Computed values

Compound  Symmetry  Functional  Result  experiment
α-MoSi₂  -  rev-vdW-DF2  C33 493 GPa; C44 194 GPa; C66 191 GPa  C33 514 GPa (C11b, single crystal, 0 K values), C44 204.2 GPa, C66 200 GPa (C11b, single crystal, 0 K values)
ferroelectric NaNO₂  -  vdW-DF-cx  C33 60.4 GPa; C44 12.9 GPa; C66 8.7 GPa  -
Ba₃SnTi₂O₉  P-3m1  PBEsol  C33 319.5 GPa; C44 104.5 GPa; Poisson's ratio (Hill) 0.239; longitudinal wave velocity of the polycrystalline aggregate 6.911 km s⁻¹; transverse sound velocity vt of the polycrystalline aggregate 4.049 km s⁻¹; Debye temperature (elastic) 568.6 K  -
Fr₃HI₂  P-3m1  r2SCAN  C33 12.67 GPa; C44 7.68 GPa; Poisson's ratio (Hill) 0.293; longitudinal wave velocity of the polycrystalline aggregate 1.663 km s⁻¹; transverse sound velocity vt of the polycrystalline aggregate 0.900 km s⁻¹; Debye temperature (elastic) 79.72 K  -
AlTi₄N₃  P6₃/mmc  SCAN  C33 391 GPa; C44 171 GPa; C66 165 GPa  -
rock-salt SrTe  -  PBEsol  C33 86.6 GPa; C44 14.9 GPa; C66 14.9 GPa  -
ulexite (NaCaB₅O₆(OH)₆·5H₂O)  -  LDA  C33 89.1 GPa; C44 25.8 GPa; C66 25.3 GPa  -
TlSe-type TlInSe₂  -  vdW-DF3-opt2  C33 76.4 GPa; C44 13.3 GPa; C66 12.3 GPa  C33 83.54 GPa (single crystal, ultrasonic pulse-echo overlap), C44 11.88 GPa (single crystal, ultrasonic pulse-echo overlap), C66 11.24 GPa (single crystal, ultrasonic pulse-echo overlap)
Na3F2Cl  P-3m1  WC  C33 56.66 GPa; C44 23.50 GPa; Poisson's ratio (Hill) 0.246; longitudinal wave velocity of the polycrystalline aggregate 4.897 km s⁻¹; transverse sound velocity vt of the polycrystalline aggregate 2.844 km s⁻¹; Debye temperature (elastic) 375.7 K  -
gamma'-MoC  P6₃/mmc  LDA  C33 514 GPa; C44 202 GPa; C66 184 GPa  -
SbB₃P₂As₂  P3m1  GFN1-xTB (tight binding)  C33 310.6 GPa; C44 41.31 GPa; Poisson's ratio (Hill) 0.275  -
KTaO₃  Pm-3m  HSE06+D3  C33 497 GPa; C44 111 GPa; C66 111 GPa  C44 109 GPa (cubic, single crystal, 298 K)
Zr2Ti2BiSb  I4mm  PBEsol  C33 190.1 GPa; C44 27.32 GPa; Poisson's ratio (Hill) 0.343; longitudinal wave velocity of the polycrystalline aggregate 4.628 km s⁻¹; transverse sound velocity vt of the polycrystalline aggregate 2.261 km s⁻¹; Debye temperature (elastic) 276.1 K  -
ErPdSb  F-43m  r2SCAN+D3  C33 167 GPa; C44 56.3 GPa; C66 56.3 GPa  -
cubic BaZrO3  Pm-3m  vdW-DF-cx  C33 323 GPa; C44 86.7 GPa; C66 86.7 GPa  -
HfZrCTe  P-6m2  PBEsol  C33 287.3 GPa; C44 124.4 GPa; Poisson's ratio (Hill) 0.220; longitudinal wave velocity of the polycrystalline aggregate 5.451 km s⁻¹; transverse sound velocity vt of the polycrystalline aggregate 3.265 km s⁻¹; Debye temperature (elastic) 415.5 K  -